DFT results

Task: estimate the PBEsol+DMFT result for FeCo₄Sn (C2/m).
Answer: electronic heat capacity coefficient 85.32 mJ/(mol K²)

Q: What does r²SCAN give for Sc₂Pd₃Si (P6₃/mmc)?
A: The E_above_hull is 80 meV per atom, the E_coh per atom is 5.05 eV/atom, the electronic density of states at the Fermi level N(EF) is 0.47 per eV per atom, the unrenormalized Sommerfeld coefficient γ0 is 6.66 mJ/(mol K²) and the ρ_calc is 7.37 g/cm3.

Task: estimate the r²SCAN result for BaCuP (P6̄m2).
Answer: 298.15 K entropy 110.61 J/(mol K)

Task: estimate the r2SCAN+U result for BaYCoMnO₅ (P4mm).
Answer: E_above_hull 39 meV per atom, electronic density of states at the Fermi level N(EF) 0.11 per eV per atom, unrenormalized Sommerfeld coefficient γ0 2.43 mJ/(mol K²) and ρ_calc 6.05 g/cm3

Task: estimate the PBEsol+DMFT result for FeCo4Ga5 (P4/mmm).
Answer: electronic heat capacity coefficient 16.35 mJ/(mol K²)

Q: What does r²SCAN give for Y₅AgGa₄ (P4/mmm)?
A: The E_above_hull is 91 meV per atom, the E_coh per atom is 4.07 eV/atom, the electronic density of states at the Fermi level N(EF) is 0.52 per eV per atom, the unrenormalized Sommerfeld coefficient γ0 is 12.3 mJ/(mol K²) and the ρ_calc is 6.02 g/cm3.

Q: What does r2SCAN+rVV10 give for NaClO₂·3H₂O (P1̄)?
A: The isochoric heat capacity CV at T = 50 K is 43 J/(mol K), the isochoric heat capacity CV at T = 100 K is 92 J/(mol K), the isochoric heat capacity CV at T = 200 K is 147 J/(mol K), the isochoric heat capacity CV at T = 298 K is 182 J/(mol K), the isochoric heat capacity CV at T = 600 K is 234 J/(mol K) and the isochoric heat capacity CV at T = 1000 K is 264 J/(mol K).

Task: estimate the PBEsol+DMFT result for VPt2Al (Fm-3m) (on the lattice of VNi2Al).
Answer: electronic heat capacity coefficient 20.984 mJ/(mol K²)

Task: estimate the PET-OMAD-S (machine-learned potential) result for InGa2Al2Sb5 (I-4m2).
Answer: lowest zone-center optical phonon frequency (negative if imaginary) 38.86 cm^-1, mean linear expansion coefficient α at room temperature 1.549 ppm/K, mode-averaged Grüneisen parameter at room temperature 0.168, Cp(300 K) 234.9 J/(mol K) and 298.15 K entropy 386.5 J/(mol K)

Task: estimate the r²SCAN result for Li2Pd2Cd2InSn (P-4m2).
Answer: E_above_hull 0.0 meV per atom, E_coh per atom 2.87 eV/atom, electronic density of states at the Fermi level N(EF) 0.26 per eV per atom, unrenormalized Sommerfeld coefficient γ0 4.88 mJ/(mol K²), ρ_calc 8.21 g/cm3 and DFT+SOC formation energy -0.472 eV/atom

Q: What does PBEsol+DMFT give for a (100)-oriented Ni₂AuZn surface (Pmmn) (10.6 Å thick film)?
A: The electronic heat capacity coefficient is 17.684 mJ/(mol K²).

Task: estimate the PBEsol+DMFT result for Nb₂Co₄Si₃ (P3̄m1) (at the lattice parameters of Nb₂Co₄Al₃).
Answer: electronic heat capacity coefficient 61.083 mJ/(mol K²)

Task: estimate the GGA-PBEsol result for magnesium germanide (Mg₂Ge) (P4/nmm).
Answer: 298.15 K entropy 100.29 J/(mol K)
Measurements on Mg2Ge (Fm-3m) find a standard entropy of 86.7 J/(mol K) (298 K).

Q: What does r2SCAN+rVV10 give for Y₆Ir₂AuTe₃ (C2/m)?
A: The E_above_hull is 72 meV per atom, the E_coh per atom is 5.58 eV/atom, the electronic density of states at the Fermi level N(EF) is 0.45 per eV per atom, the unrenormalized Sommerfeld coefficient γ0 is 12.7 mJ/(mol K²), the ρ_calc is 7.72 g/cm3 and the DFT+SOC formation energy is -1.190 eV/atom.

Q: What does r²SCAN give for AgAu₅In₂ (Pbam)?
A: The E_above_hull is 42 meV per atom, the E_coh per atom is 3.23 eV/atom, the electronic density of states at the Fermi level N(EF) is 0.29 per eV per atom, the unrenormalized Sommerfeld coefficient γ0 is 5.44 mJ/(mol K²), the ρ_calc is 14.91 g/cm3 and the DFT+SOC formation energy is -0.125 eV/atom.

Q: What does r2SCAN+rVV10 give for a-S-As (15 at.% As, balance S) (remark: a learned potential made the glass)?
A: The phonon entropy Sph (T = 300 K) is 4.01 k_B per atom and the zero point energy EZP is 41.2 meV per atom.

Task: estimate the r2SCAN+U result for CoTiRuO6 (P-31c).
Answer: E_above_hull 95 meV per atom, electronic density of states at the Fermi level N(EF) 0.29 per eV per atom, unrenormalized Sommerfeld coefficient γ0 6.12 mJ/(mol K²) and ρ_calc 5.39 g/cm3

Q: What does r²SCAN give for Ti7Ni6 (R-3m)?
A: The E_above_hull is 23 meV per atom, the E_coh per atom is 5.02 eV/atom, the electronic density of states at the Fermi level N(EF) is 1.02 per eV per atom, the unrenormalized Sommerfeld coefficient γ0 is 31.3 mJ/(mol K²) and the ρ_calc is 6.50 g/cm3.

Q: What does r²SCAN give for monocalcium aluminate (CaAl₂O₄) (P2₁/m)?
A: The mean atomic volume Vat (T = 300 K) is 10.46 Å³ per atom, the ρ(300 K) is 3.58 g/cm3, the static bulk modulus is 168 GPa, the K(T = 0 K) is 162 GPa, the K(T = 300 K) is 160 GPa and the Cp at room temperature is 121.8 J/(mol K).
In experiments on CaAl2O4 (P21/c), the volume is 12.76 Å³/atom (diffraction), the density is 2.98 g/cm³ and the heat capacity is 120.6 J/(mol K) (298 K).

Task: estimate the r2SCAN+rVV10, harmonic result for TaRuSb (F4̄3m).
Answer: ω_upper/ω_lower of the lowest phonon gap (r2SCAN, 1 if none) 1.05, zero-point energy (ZPE) calculated with r2SCAN 32.1 meV per atom and r2SCAN phonon entropy Sph(298 K) 96.0 J/(mol K)

Q: What does r²SCAN give for Cu2Ga2Se3S (C2)?
A: The mean linear expansion coefficient α at room temperature is 8.925 ppm/K, the mode-averaged Grüneisen parameter at room temperature is 1.064, the Cp(300 K) is 188.16 J/(mol K) and the 298.15 K entropy is 275.36 J/(mol K).

Q: What does PBEsol+DMFT give for Y₂MnNi₃Ge₄ (C222)?
A: The electronic heat capacity coefficient is 20.90 mJ/(mol K²).

Q: What does r²SCAN give for Ti₁₀RhSb₅ (I422)?
A: The E_above_hull is 8 meV per atom, the E_coh per atom is 4.66 eV/atom, the electronic density of states at the Fermi level N(EF) is 0.71 per eV per atom, the unrenormalized Sommerfeld coefficient γ0 is 26.9 mJ/(mol K²), the ρ_calc is 6.84 g/cm3 and the DFT+SOC formation energy is -0.598 eV/atom.

Q: What does r²SCAN give for Ca₃CuSn₃ (C2/m)?
A: The E_above_hull is 0.0 meV per atom, the E_coh per atom is 3.49 eV/atom, the electronic density of states at the Fermi level N(EF) is 0.26 per eV per atom, the unrenormalized Sommerfeld coefficient γ0 is 4.20 mJ/(mol K²), the ρ_calc is 4.79 g/cm3 and the DFT+SOC formation energy is -0.645 eV/atom.